Computed values

We ran r²SCAN with HSE06 band edges on interstitial O in NaPO3 (space group P-1) (in the growth that favours it most) and found that its formation energy in the +2 charge state with the Fermi level at the valence band maximum is 2.49 eV, its formation energy in the +1 charge state with the Fermi level at the valence band maximum is 1.94 eV, its formation energy in the 0 charge state with the Fermi level at the valence band maximum is 3.33 eV, its formation energy in the -1 charge state with the Fermi level at the valence band maximum is 6.22 eV and its formation energy in the -2 charge state with the Fermi level at the valence band maximum is 9.52 eV. When ZnCo2Mo (space group P4/mmm) is calculated with r²SCAN, the maximum ρλ over the transport axes is 20.5 ×10⁻¹⁶ Ω m². We ran r²SCAN on IrSi4P4 (space group P1) and found that its Ir 5d electron count per atom (filled states) is 8.0, its mean energy of the filled iridium 5d states measured from the Fermi level is -4.77 eV, its Si 3p electron count per atom (filled states) is 2.5, its P 3p electron count per atom (filled states) is 3.6 and its mean energy of the filled phosphorus 3p states measured from the Fermi level is -5.84 eV. When MgCoMn2 (space group F-43m) is calculated with LDA (remark: doubtful), the mean density of states in a window of roughly ±0.2 eV centred on EF is 1.173 states/eV per atom, the average Fermi velocity is 1.442 10⁵ m/s, the spin polarization near EF is 80.56 % and the max. atomic spin moment ms is 2.436 μB. When ordered In0.2Al0.8N (space group R3m) is calculated with PBEsol, the lowest Γ-point phonon frequency excluding acoustic modes (imaginary reported as negative) is 79.20 cm-1, the average electronic part of the relative permittivity is 5.286, the mean phonon thermal conductivity κph at a temperature of 300 K is 82.78 W/mK, the lattice thermal conductivity perpendicular to the c axis at 300 K is 112.4 W/mK, the isotropic average of the lattice thermal conductivity tensor at 300 K in the absence of isotopic disorder is 83.09 W/mK and the static refractive index n(0) averaged over directions is 2.299. Measurements on In0.2Al0.8N (alloy, P63mc) find an electronic permittivity of 4.57 (film, in the basal plane, 300 K, spectroscopic ellipsometry). We ran r²SCAN+rVV10 on RhS2O6F2 (space group P-1) and found that its hole effective mass mh* at 8° to the [110] axis is 4.2 mₑ and its hole effective mass mh* at 10° to the [1−10] axis is 7.1 mₑ. We ran PBE0 on the magnesium-fluorine pair (Mg_Al–F_O) in sapphire (Al2O3) and found that its complex binding energy (positive = bound) for F_O (q = +1) + Mg_Al (q = 0) -> (F_O–Mg_Al) (q = +1) is 0.38 eV, its complex binding energy (positive = bound) for F_O (q = +1) + Mg_Al (q = -1) -> (F_O–Mg_Al) (q = 0) is 0.78 eV and its complex binding energy (positive = bound) for F_O (q = -1) + Mg_Al (q = -1) -> (F_O–Mg_Al) (q = -2) is -0.12 eV. When NaLi2AsI6 (space group R3) is calculated with r²SCAN+rVV10, the V/N is 32.5 Å³ per atom.